Calculated properties

| Compound | Symmetry | System | Functional | Electronic heat capacity coefficient [mJ/(mol K²)] | experiment |
|---|---|---|---|---|---|
| ordered ScTa$_{0.5}$Nb$_{0.5}$Ge | - | (001) film, approx. thickness 15 Å, Zr instead of the outermost Sc | PBEsol+DMFT | 6.675 | - |
| SrMoO3 | Imma | -0.8% biaxial strain in the (001) plane | PBEsol+DMFT | 6.375 | SrMoO3 (Imma): Sommerfeld coefficient 7.9 mJ/(mol K²) (roughly, from the heat capacity, on single crystals) |
| ZrMnGaC | P-6m2 | - | PBEsol+DMFT | 17.720 | - |
| Sc$_6$IrCo$_5$ | No. 65 | - | PBEsol+DMFT | 20.92 | - |
| HfTiGaC | P-3m1 | - | PBEsol+DMFT | 3.168 | - |
| Mo$_2$N | No. 166 | at 8 gigapascals | PBEsol+DMFT | 4.686 | - |
| Ti$_4$Fe$_5$Ga | No. 123 | (110) face, slab thickness = 4.1 Å | PBEsol+DMFT | 102.6 | - |
| HfMo$_2$N$_2$ | No. 71 | - | PBEsol+DMFT | 6.920 | - |
| RuO2 | P42/mnm | - | PBEsol+DMFT | 13.749 | Sommerfeld coefficient 5.13 mJ/(mol K²) (from 1.1 to 10 K, from the heat capacity, on a single crystal) |
| VSe2 | R3m | - | PBEsol+DMFT | 12.945 | - |
| ordered YPt$_2$In$_{0.5}$Al$_{0.5}$ | - | (10-10) film, approx. thickness 8 Å, Co instead of the outermost Pt | PBEsol+DMFT | 26.912 | - |
| ordered W$_{1.5}$Mo$_{0.5}$Si | No. 42 | - | PBEsol+DMFT | 4.218 | - |
| Co$_2$NiAl | No. 123 | uniaxial strain ∥ [110]: -3% | PBEsol+DMFT | 58.48 | - |
| TaMoIrPt | No. 47 | - | PBEsol+DMFT | 5.268 | - |
| Ta2WMoN4 | P3m1 | at 8 GPa | PBEsol+DMFT | 5.800 | - |
| Ti$_6$MoCo$_5$ | No. 71 | - | PBEsol+DMFT | 47.29 | - |